Task: estimate the DFT (r2SCAN) result for monoclinic Pb₂TlSbS₄ (space group Cm).
Answer: net spin moment 0.0 μ_B/atom

Task: estimate the DFT (r2SCAN) result for tetragonal AlK₂F₅ (space group P4/mmm).
Answer: volume per atom 16 Å³/atom
Experimentally, AlK2F5 (P4/mmm) has a volume of 16.45 Å³/atom (diffraction).

Task: estimate the r2SCAN with the coupling to phonons result for La3Pt4Zn4 (space group Immm).
Answer: Sommerfeld constant γ from r2SCAN 18.13 mJ/(mol K²)

Q: What does DFT (PBEsol) give for orthorhombic AlIn₂P₃ (space group Imm2)?
A: The lattice parameter a is 4.056 angstrom, the unit-cell parameter b is 12.16 angstrom, the cell parameter along the c axis is 5.736 angstrom, the mass per unit volume is 4.103 g/cm3 and the mean NN distance is 2.424 angstrom.

Q: What does PBE+D3(BJ) give for a 2D form of monoclinic SnHfS₂Se₂ (space group Pm) (2-layer stack)?
A: The cleaving energy is 0.4 J/m².

Q: What does hybrid DFT (HSE06) give for orthorhombic AlLi₃P₂ (space group Ibam)?
A: The theoretical minimum direct energy gap is 2.44 eV.
When AlLi3P2 (Cmce) is measured, the band gap is 2.45 eV (powder, UV-Vis reflectance).

Q: What does DFT (PBE) give for Cs2Ba8Pt3Au7 (space group Amm2)?
A: The volume per atom is 35 Å³/atom.

Q: What does DFT (r2SCAN) give for tetragonal MoWTa (space group I4mm)?
A: The volume per atom is 16 Å³/atom.

Q: What does DFT (r2SCAN) give for monoclinic Os₂LaO₆ (space group P2₁/m)?
A: The maximum magnetic moment on an individual atom is 0.41 μB, the magnetisation μ0M is 0.00 T, the unsigned degree of spin polarisation at EF is 0.0 % and the energy of the lowest non-ferromagnetic order relative to the ferromagnetic state is -22 meV per magnetic atom.

Q: What does DFT (r2SCAN) give for monoclinic LuO₂H (space group P2₁/m) (remark: without LO-TO splitting)?
A: The ω_max(Γ) is 3808 cm-1.

Q: What does DFT (r2SCAN) give for tetragonal Al₈CuCoRu₂ (space group P4/mmm)?
A: The incompressibility is 128 GPa.

Q: What does DFT (r2SCAN) give for monoclinic GaSc₂K₃O₆ (space group C2/m)?
A: The formation energy from the elements is -2.6 eV/atom.

Q: What does TASK give for KZnSb (space group P-6m2) (+3% biaxial strain in the (0001) plane)?
A: The theoretical E_gap is 1.1 eV.

Task: estimate the DFT (r2SCAN) result for hexagonal Mg₃CaLi₂ (space group P6/mmm).
Answer: formation energy from the elements 0.0 eV/atom

Task: estimate the r2SCAN+D3(BJ) result for a 2D form of monoclinic Bi₂Sb₂SeTe₅ (space group Pm) (3-layer stack).
Answer: cleaving energy 0.3 J/m²

Q: What does hybrid DFT (HSE06) give for orthorhombic ScHgRbSe₃ (space group Cmcm)?
A: The theoretical minimum direct energy gap is 2.18 eV.